Compound  Symmetry  Case  Method  Coefficient of the T-linear term in the electronic heat capacity [mJ/(mol K²)]  experiment
Ta7Fe  Im-3m  -  PBEsol+DMFT  28.928  -
Y2Fe2CSi2  C2/m  at 1.5 GPa  PBEsol+DMFT  8.820  Y2Fe2CSi2 (C2/m) at ambient pressure: Sommerfeld coefficient 16.31 mJ/(mol K²) (from 2 to 17 K, from the heat capacity)